{"compound": "orthorhombic La2PdAu3", "space_group": "Pmm2", "method": "DFT-r2SCAN", "mean Bader basin volume (La) [Å³]": 21.7, "mean Bader basin volume (Pd) [Å³]": 22.9, "mean Bader basin volume (Au) [Å³]": 26.0}
{"compound": "fcc gold(111) on top of α-Bi2Ti4O11(201)", "method": "r²SCAN+rVV10 with HSE06 band edges", "remark": "this method failed a lab check: a barrier's change between two metals on one substrate", "electron barrier [eV]": 0.55, "hole barrier [eV]": 3.01}
{"compound": "monolayer MoSe2 on Ag(100)", "method": "r²SCAN+rVV10", "unrelaxed work of separation [J/m²]": 0.789, "spacing [Å]": 2.71, "work function of the contact [eV]": 4.36}
{"compound": "orthorhombic Zr3InN", "space_group": "Cmcm", "method": "DFT-r2SCAN", "permittivity at 633 nm (ε1)": 3.2, "permittivity at 633 nm (ε2)": 18}
{"compound": "orthorhombic KCuRhF6", "space_group": "Imma", "method": "DFT-HSE06", "calculated least direct gap [eV]": 3.49}
{"compound": "trigonal DyErO2S", "space_group": "P3m1", "method": "DFT-r2SCAN", "remark": "4f levels left out", "energy above hull [meV/atom]": 1, "density [g/cm³]": 8.14}
{"compound": "BiMn7O12", "space_group": "Cm", "method": "r²SCAN+U", "plasma frequency [eV]": 1.68, "rms Fermi velocity [×10⁵ m/s]": 2.97, "resistivity times mean free path [×10⁻¹⁶ Ω m²]": 56.6, "lowest plasma frequency [eV]": 1.43, "highest plasma frequency [eV]": 1.86, "resistivity times mean free path along best axis [×10⁻¹⁶ Ω m²]": 46.6}
{"compound": "Heusler Ni2TaGa", "system": "calculated at 300 K", "method": "DFT-r2SCAN", "median free path (heat carriers) [nm]": 3.2, "median speed (heat carriers) [km/s]": 2.4, "median lifetime (heat carriers) [ps]": 1.5}
{"compound": "L12 TaRh3", "system": "(111) surface plane, film thickness 4.4 Å", "method": "PBEsol+DMFT", "largest lasting moment of a d shell in the paramagnet [μB]": 0.124, "largest instantaneous moment of a d shell [μB]": 1.266, "mass enhancement of the quasiparticles": 1.181}
{"compound": "orthorhombic HfIrCu", "space_group": "Cmcm", "system": "(113) surface plane", "method": "DFT-r2SCAN", "surface energy [J/m2]": 2.09}
{"compound": "rhombohedral hafnium indium carbide", "space_group": "R3m", "method": "DFT (LDA)", "volume [Å³/atom]": 16.8}
{"compound": "orthorhombic CaCu2In5", "space_group": "Immm", "method": "DFT-r2SCAN", "unscreened plasma energy of free electrons [eV]": 5.09, "least unscreened plasma energy over polarisations [eV]": 4.42, "lowest plasmon [eV]": 11.62, "plasmonic quality −ε1/ε2 at 633 nm": 0.68, "sunlight absorbed by an opaque piece [%]": 29, "daylight through a 10 nm film [%]": 15}
{"compound": "a-Sn–Zn–In–O (23.8 at.% Sn, 7 at.% Zn, 5.9 at.% In and 63.4 at.% O)", "method": "r²SCAN+rVV10", "remark": "a learned potential made the glass", "density [g/cm³]": 6.458, "Young's modulus [GPa]": 113.068, "mean coordination of the cations": 5.577, "mean bond length [Å]": 2.073, "formation energy [eV/atom]": -1.730}
{"compound": "triclinic C6H16Cu2N2O12", "space_group": "P-1", "system": "at 0.5 GPa", "method": "r²SCAN+rVV10", "volume [Å³/atom]": 8.5, "experiment": "C6H16Cu2N2O12 (P-1) at ambient pressure: volume = 9.22 Å³/atom (293 K, diffraction)"}
{"compound": "tetragonal Pb3SnSeTe3", "space_group": "P4/mmm", "system": "under biaxial strain of +3% in the (001) plane", "method": "optB88-vdW", "lowest optical phonon at the zone centre (negative if imaginary) [cm⁻¹]": -70.59}
{"compound": "Zr5Mn", "space_group": "Cmmm", "method": "DFT-r2SCAN", "nearest neighbours (Zr–Mn) [Å]": 2.60, "nearest neighbours (Zr–Zr) [Å]": 3.09}